Calculated properties

| crystal | symmetry | functional | result | lab value |
|---|---|---|---|---|
| YCo2Ge2 | I4/mmm | DFT-PBEsol | mass per unit volume 7.670 g/cm3; mean nearest-neighbour (NN) spacing 2.451 Å; unit-cell parameter a 3.896 Å; cell length c 10.04 Å; average of the 16 shortest interatomic distances from the Y site 3.108 Å | a = 3.97, c = 10.06 Å (ThCr2Si2-type tetragonal, 300 K, powder x-ray diffraction) |
| Na5InC12(BH4)2 | P21/m | r²SCAN+rVV10 | mass per unit volume 2.07 g/cm3; energy relative to competing phases 47 meV/atom; E_coh per atom 4.87 eV atom⁻¹; density of states at the Fermi level 0.14 per eV per atom | - |